When Zr2SN2 (P-3m1, 5 atoms per cell, powder, diffraction) is measured, the unit cell volume is 72 Å³.

When TiO2 (anatase, I41/amd, 12 atoms per cell) is measured, the unit cell volume is 137 Å³.

When MgO (Fm-3m, Z = 4, diffraction) is measured, the unit cell volume is 75 Å³.

Researchers measured C3H7O2N (P212121, Z = 4, 296 K, diffraction) and found that its unit cell volume is 429 Å³.